1T-zirconium(IV) sulfide; HSE; theoretical band gap 1.97 eV; vs experiment: band gap 1.7 eV
magnesium boron nitride in P6_3/mmc, No. 194, -1.5% [1-100] uniaxial strain; SCAN0; theoretical band gap 3.39 eV
Rb2Mg3GeP4 in C222, No. 21; HSE; theoretical band gap 1.64 eV
WTeSe in C2/m, No. 12; HSE; theoretical band gap 0.00 eV
MnRu4Pb3 in I4/mmm, No. 139, biaxial ε∥ = -0.8%, (001) plane; HISS; theoretical band gap 0.00 eV
natrotantite (Na2Ta4O11); GGA-PBE; theoretical band gap 3.51 eV; vs experiment: band gap 4.3 eV (powder)
AgBiCl4 in C2/c; HSE; theoretical band gap 4.17 eV
CrCo in P-6m2; HSE; theoretical band gap 0.00 eV